{"compound": "1T-NbSe2", "space_group": "P-3m1", "system": "+1.5% uniaxial strain along [1-100]", "method": "r2SCAN+D3(BJ)", "density of states N(E) averaged over approximately E_F ± 0.2 eV [states/eV per atom]": 0.616, "mean Fermi velocity ⟨v_F⟩ [10⁵ m/s]": 4.431, "strain energy [meV atom⁻¹]": 1.535, "uniaxial tensile stress (negative in compression) [GPa]": 1.763}
{"compound": "Cs₃Ga₇Si₆Sb₄", "space_group": "F4̄3m, No. 216", "method": "r2SCAN+rVV10", "total magnetic moment per atom [μB/atom]": 0.00}
{"compound": "C13H16F3NO", "space_group": "P-1", "method": "r2SCAN+rVV10", "shear modulus [GPa]": 3.2, "Young modulus [GPa]": 8.7, "Poisson coefficient": 0.35, "D_calc [g/cc]": 1.38, "bulk modulus under hydrostatic loading [GPa]": 8.7, "universal elastic anisotropy index": 4.9}
{"compound": "CaRhSiN", "space_group": "P4/nmm, No. 129", "system": "neutral point defect V_Si, relative to the pure elements, supercell of 32 atoms", "method": "HSE", "remark": "doubtful: it includes the strain energy of another functional's geometry", "E_form [eV]": 6.16}
{"compound": "Bi₂Mo₂O₇(TeO₃)₂", "space_group": "P1̄, No. 2", "method": "r²SCAN", "distance to the convex hull [meV atom⁻¹]": 1, "cohesion energy [eV atom⁻¹]": 4.63, "D_calc [g/cc]": 6.60, "E_form (SOC) [eV atom⁻¹]": -1.548}
{"compound": "ThOSe (thorium oxide selenide)", "space_group": "P4/nmm, No. 129", "method": "HSEsol", "theoretical bandgap [eV]": 1.39, "experimental value": "band gap = 1.65 eV (single crystal, single-crystal optical absorption)"}
{"compound": "La₂Cu₂O₂SeS", "space_group": "P4mm, No. 99", "system": "hole-type charge carriers", "method": "HSE06 with spin–orbit coupling", "peak thermoelectric power factor per relaxation time at room temperature for a thermopower magnitude of 100 μV/K or more [×10¹⁰ W/(m K² s)]": 8.8}
{"compound": "ZnAlSbTe", "space_group": "R3m, No. 160", "system": "element: Zn", "method": "r2SCAN, harmonic", "min. optical phonon freq. at Γ (DFT-r2SCAN, neg. if imag.) [1/cm]": 48, "frequency of the top phonon branch at Γ at the r2SCAN level, ignoring LO-TO splitting [1/cm]": 320, "r2SCAN frequency of the softest cell-doubling mode (imaginary shown as negative) [1/cm]": 38, "r2SCAN most negative phonon frequency (0 if no imaginary modes) [1/cm]": 0, "highest frequency in the r²SCAN phonon dispersion [1/cm]": 338, "phonon DOS centroid (r2SCAN) [1/cm]": 162}
{"compound": "Cs2K3H5", "space_group": "C2/m", "method": "r2SCAN+rVV10 shifted to the HSE06 gap", "refractive index n for 589 nm light polarised almost normal to the a–b plane": 1.69, "refractive index at 589 nm for light polarized at 3° to a": 1.69, "refractive index n along [010] at λ = 589 nm": 1.70}
{"compound": "Fe₁₄GaGe", "space_group": "Cmmm, No. 65", "system": "(110) facet, terminated by 4 Fe, with Fe₃Ge beneath", "method": "r²SCAN", "workfunction [eV]": 3.92}
{"compound": "YTaPt₆", "space_group": "P4/mmm, No. 123", "method": "r²SCAN", "closest Pt–Pt contact distance [Å]": 2.77, "NN Ta–Pt separation [Å]": 2.77, "NN Y–Pt separation [Å]": 2.85}
{"compound": "Mg(HF₂)₂", "space_group": "Fddd, No. 70", "method": "HSE", "theoretical lowest direct bandgap [eV]": 9.91, "theoretical band gap with SOC [eV]": 9.91}